DFT results

Task: estimate the r²SCAN result for CsK₂Mg₃H₉ (R-3m, rhombohedral).
Answer: cell volume per atom 15.1 A^3/atom

Q: What does r2SCAN+SOC give for SrBiCuTe₃ (P2₁/m, monoclinic)?
A: The SOC-induced valence-band spin splitting is 0.00 meV, the VB spin-splitting coefficient α is 0.00 eV Å, the conduction-electron spin splitting is 0.00 meV and the conduction-band spin-splitting coefficient α is 0.00 eV Å.

Q: What does r2SCAN+rVV10 give for AgMgGaSe₃ (Cm, monoclinic)?
A: The energy separation ΔE to the next valence band is 0.60 eV.

Q: What does r2SCAN+U give for Cs₂UBr₆ (Fm-3m, cubic) (remark: without LO-TO splitting)?
A: The highest-frequency Γ mode without LO–TO splitting is 187 cm^-1.
As measured, it has a highest zone-centre phonon of 197 cm⁻¹ (A1g mode).

Q: What does r²SCAN give for NiZr₄Te₈ (P-3m1, trigonal)?
A: The cell volume per atom is 28.0 A^3/atom.

Task: estimate the r²SCAN result for MgZrIrCo (F-43m, cubic) (+3% biaxial strain in the (110) plane, other dimensions held).
Answer: frequency of the lowest Γ-point optical mode (negative values denote imaginary frequencies) 152.1 cm^-1

Q: What does GAM give for NaAlS2 (P-4m2) (remark: doubtful)?
A: The hole effective mass (harmonic mean over directions) is 1.601 m₀.

Task: estimate the r2SCAN+rVV10 result for C16H18Cl2N2OZn (P-1).
Answer: C 2p electron count per atom (filled states) 2.8, DOS-weighted average of E − E_VBM over occupied C 2p states -5.00 eV, O 2p electron count per atom (filled states) 4.1, DOS-weighted average of E − E_VBM over occupied O 2p states -5.18 eV, Cl 3p electron count per atom (filled states) 5.7 and DOS-weighted average of E − E_VBM over occupied Cl 3p states -1.75 eV

Q: What does r²SCAN give for Y₃IrPt₂In₃ (P-62m, hexagonal)?
A: The shear elastic modulus is 32.5 GPa, the Young's modulus is 88.9 GPa, the Poisson ratio (ν) is 0.37, the density is 10.2 g/cc, the incompressibility K is 111 GPa and the universal elastic anisotropy index is 0.72.

Q: What does a dielectric-dependent hybrid+SOC give for PbZr0.75Hf0.25O3/Sr0.5Pb0.5TiO3 on NdScO3(001)?
A: The valence band offset E_v(PbZr₀.₇₅Hf₀.₂₅O₃) − E_v(Sr₀.₅Pb₀.₅TiO₃) is -0.109 eV, the calculated bandgap of PbZr₀.₇₅Hf₀.₂₅O₃ is 2.882 eV and the calculated bandgap of Sr₀.₅Pb₀.₅TiO₃ is 2.633 eV.

Q: What does r²SCAN give for FeGa2 (I4/mmm)?
A: The maximum local magnetic moment is 1.71 Bohr magnetons, the magnetization is 0.00 T, the absolute DOS spin polarization at E_F is 0.00 % and the magnetic energy difference ΔE = E_other − E_FM (lowest-energy other order) is -128 meV per magnetic atom.

Task: estimate the PET-OMat-S (machine-learned potential) result for rhombohedral LaCoO₃ (+1% biaxial strain in the (0001) plane).
Answer: cell volume per atom 11.7 A^3/atom
In experiments on unstrained LaCoO3 (Pm-3m), the volume is 11.15 Å³/atom (diffraction).

Q: What does r2SCAN+SOC give for VPdAu (I4mm)?
A: The orbital magnetic moment of palladium with spins along [1 −1 0] is 0.005 Bohr magnetons and the orbital magnetic moment of palladium with spins along [110] is -0.003 Bohr magnetons.

Q: What does AM05 give for PbSnSTe (P2/m) (remark: doubtful: it includes the strain energy of another functional's geometry)?
A: The heat of formation is -0.43 eV per atom.

Task: estimate the r2SCAN+rVV10 result for Cs₄ThO₄ (C2/m, monoclinic).
Answer: energy above the convex hull 0.0 meV/atom, cohesive energy per atom 4.58 eV per atom, density 6.14 g/cc and formation enthalpy with spin-orbit coupling -2.262 eV per atom

Task: estimate the r²SCAN result for the CdSe(0001)/Ti₂AlC interface.
Answer: interface energy -0.717 J/m²

Task: estimate the r²SCAN result for K5Ag8ScF32 (P422).
Answer: calculated energy gap 1.84 eV

Q: What does r²SCAN give for Ti₄TaC₄ (I4/m, tetragonal)?
A: The product of resistivity and electron mean free path along the least favourable axis is 18.0 ×10⁻¹⁶ Ω m².

Task: estimate the HSE result for Zn₃Sb₂ (P-42₁m, tetragonal).
Answer: calculated energy gap 0.00 eV

Task: estimate the r2SCAN+rVV10 result for Pb₂MgSnCl₈ (P2/m, monoclinic).
Answer: calculated direct gap E_g^dir 3.43 eV and calculated band gap including spin-orbit coupling 2.73 eV

Q: What does r²SCAN give for La₂Cu₄ZnAl₃ (P-4m2, tetragonal)?
A: The ε_2 at 3 eV excluding the intraband (Drude) term is 8.5 and the ε_2 at 5 eV excluding the intraband (Drude) term is 8.3.

Task: estimate the r2SCAN+U result for Na3LiZnFeO6 (C2).
Answer: m_e* along b 19 m₀ and electron effective mass in a direction tilted 12 degrees from the perpendicular to the ab plane 22 m₀

Task: estimate the HSE result for K3Be2PaO6 (P-3m1).
Answer: calculated energy gap 4.48 eV

Task: estimate the r2SCAN+SOC result for conduction-band electrons in monazite-type YPO₄.
Answer: thermopower at room temperature for a doping level of 1e+18 cm⁻³ -599 μV/K, thermopower at room temperature for a doping level of 1e+19 cm⁻³ -402 μV/K, thermopower at room temperature for a doping level of 1e+20 cm⁻³ -221 μV/K and thermopower at room temperature for a doping level of 1e+21 cm⁻³ -96 μV/K